Cr$_{2}$Rh$_{3}$Pt$_{4}$ (#12) | r2SCAN | maximum integrated spin magnetization within an atomic sphere 2.90 Bohr magnetons
Tl$_{2}$CO$_{3}$ (#12) | r²SCAN+rVV10 and r²SCAN | electron–LO-phonon coupling constant α$_{e}$ 2.70 | polaronic binding energy of a conduction electron 88 meV | m*$_{pol}$ (electron) 1.0 m0 | hole Fröhlich parameter α$_{h}$ 3.78 | hole polaron stabilization energy 125 meV | m* (hole polaron) 3.0 m0
WAl$_{3}$ (#25) | HSE06 | theoretical band gap 0.00 eV
AgSc$_{2}$CSn (#123) | PBEsol | elastic modulus C$_{33}$ 185.0 GPa | elastic modulus C$_{44}$ 50.83 GPa | Hill-averaged Poisson ratio 0.260 | longitudinal wave velocity of the polycrystalline aggregate 5.476 km/s | transverse wave speed c$_{T}$ in a polycrystalline solid 3.119 km/s | Debye characteristic temperature from elastic data 397.9 K
YAl (#63) | r2SCAN | DOS(E$_{F}$) 0.56 per eV per atom
Ti$_{2}$Co$_{3}$Zn (#166) | HSE06 | theoretical band gap 0.00 eV
CaMgIn$_{2}$ (#225) | r2SCAN (remark: without LO-TO splitting) | highest Γ-point phonon frequency 183 cm^-1
BaCo2F6 (P-31m) | r2SCAN | maximum site-projected spin moment 2.700 Bohr magnetons
orthorhombic GeS, $\mathrm{Vac_{Ge}}$ | r²SCAN+rVV10 with HSE06 band edges | E(0/-) - E$_{VBM}$ 0.17 eV | E$_{CBM}$ - E(0/-) 1.51 eV | E(-/2-) - E$_{VBM}$ 0.25 eV | E$_{CBM}$ - E(-/2-) 1.44 eV
Hf$_{4}$NiSi (#97) | r2SCAN | ε$_{2}$^inter(0.5 eV) 78 | ε$_{2}$^inter(0.75 eV) 67 | ε$_{2}$^inter(1 eV) 47 | ε$_{2}$^inter(1.25 eV) 38 | ε$_{2}$^inter(1.5 eV) 31 | ε$_{2}$^inter(2 eV) 15
Y$_{3}$SbO$_{7}$ (#63) | HSE06 | smallest HSE06 direct gap between the first and second conduction bands near the band edge (up to 5 eV) 1.52 eV
Y$_{2}$MgPt$_{2}$ (#127) | r2SCAN | ε$_{2}$^inter(3 eV) 13 | ε$_{2}$^inter(5 eV) 5.4
LaRu$_{2}$Al$_{2}$B (#123), Al/B site exchange, charge: 0 | r2SCAN | formation energy of a close antisite pair 2.66 eV
C$_{24}$H$_{38}$Cu$_{4}$I$_{6}$N$_{4}$O$_{4}$ (#2) | r²SCAN with spin–orbit coupling | VB spin splitting 0.00 meV | spin-splitting parameter α of the valence band 0.00 eV Å | magnitude of the conduction-band spin splitting 0.00 meV | conduction band spin splitting parameter α$_{c}$ 0.00 eV Å
hexagonal BN, -0.75% uniaxial deformation along [1$\bar{1}$00] | QSGW | theoretical direct gap E$_{g}$,dir 7.444 eV [experiment: BN (hexagonal (h-BN), P63/mmc): smallest direct gap 6.45 eV (film, doped, 300 K, photocurrent excitation spectroscopy)]
KPaV₂O₈ (P3̄m1, #164) | r2SCAN | energy above hull (E$_{hull}$) 0.0 meV/atom | cohesive energy per atom 6.20 eV per atom | density 3.83 g cm⁻³ | formation energy with SOC -2.932 eV per atom
Ba$_{4}$TiRu$_{3}$O$_{12}$ (#166), Ru-99 Moessbauer spectrometry | r2SCAN | average isomer shift relative to Ru metal -0.25 mm/s
(Sc$_{x}$Lu$_{1-x}$)$_{2}$O$_{3}$ (x = 0.75) (#206), statistically disordered mixed crystal | r2SCAN | average nearest-neighbor distance d(Sc–O) 2.13 Å | average nearest-neighbor distance d(Lu–O) 2.20 Å
LiH2I (Cmcm) | r²SCAN+rVV10 shifted to the HSE06 gap | direct absorption onset at α = 1 μm⁻¹ 6.32 eV | theoretical absorption onset relative to the band gap 0.24 eV | direct absorption onset at α = 10 μm⁻¹ 6.45 eV | α$_{dir}$(589 nm) 0.00 per μm | maximum theoretical PV efficiency for a 0.5-micrometer-thick absorber (direct absorption only) 0.0 %
FeSi$_{4}$P$_{4}$ (#1), temperature: 900, carriers: holes, doping: 19 | r²SCAN's bands with HSE06's correction to the gap (with spin-orbit coupling) | theoretical SOC-corrected band gap 1.85 eV [experiment: FeSi4P4 (P1): band gap 1.18 eV (powder, diffuse reflectance)]
In$_{2}$NAs (#156), under biaxial strain of +1.5% in the (10$\bar{1}$0) plane | TM | electronic DOS in a window of about ±0.2 eV centered on the Fermi energy 0.191 states/eV per atom | Fermi velocity averaged over the Fermi surface 3.626 10⁵ m/s
Cs3PuCl7 (Cm) | r²SCAN+U | average atomic basin volume of cesium from Bader analysis 39.7 Å^3 | average atomic basin volume of plutonium from Bader analysis 18.0 Å^3 | average atomic basin volume of chlorine from Bader analysis 35.5 Å^3
β-Ca$_{2}$SiO$_{4}$, $\mathrm{Li_{Ca}}$, 4e site (0.3, 0.66, 0.57) | HSE06 (remark: further charges may be stable) | E(0/-) - E$_{VBM}$ 0.79 eV | E$_{CBM}$ - E(0/-) 5.85 eV
Ba$_{2}$MnO$_{2}$Cl$_{2}$ (#139) | HSE06 (remark: not the ground state) | theoretical band gap 1.46 eV
defect chalcopyrite ZnGa$_{2}$Te$_{4}$, $\mathrm{Si_{Ga}}$, 2b (0, 0, 0.5) | r²SCAN+rVV10 with HSE06 band edges | 0–0 transition energy for hole capture starting from charge state -1 1.38 eV | Franck–Condon shift for hole capture at charge -1 1.05 eV
K$_{3}$CrNp$_{3}$S$_{8}$ (#166) | r²SCAN+rVV10 | V/N 26.7 Å³/atom
P63/mmc Os(0001) on Pnma Sb2Se3(100) | r²SCAN+rVV10 | shortest interatomic distance across the interface 2.44 Å | interface dipole (ID) 0.641 eV
Ti$_{2}$MnIr$_{2}$NiAl$_{2}$ (#115) | PBEsol | unit cell dimension a 4.195 Å | c lattice constant 6.003 Å
Pr$_{2}$O$_{2}$Te (#139), $\mathrm{N_{Te}}$, Δμ at the growth limit of lowest defect ΔH$_{f}$ | r²SCAN with HSE06 band edges | formation energy (E$_{F}$ = E$_{g}$/2) 2.19 eV
Sr$_{3}$GeH$_{2}$ (#63) | r²SCAN+rVV10 | energy above hull (E$_{hull}$) 53 meV/atom | cohesive energy per atom 3.05 eV per atom | density 3.73 g cm⁻³
Bi$_{4}$CoFe$_{3}$O$_{12}$ (#1) | r²SCAN+U | theoretical band gap 2.15 eV
V$_{2}$MoO$_{8}$(010)/PbTi$_{3}$O$_{7}$(100) stack | r²SCAN+rVV10 with HSE06 band edges | valence-band edge of the film above that of the substrate -1.11 eV | conduction-band edge of the film above that of the substrate -2.44 eV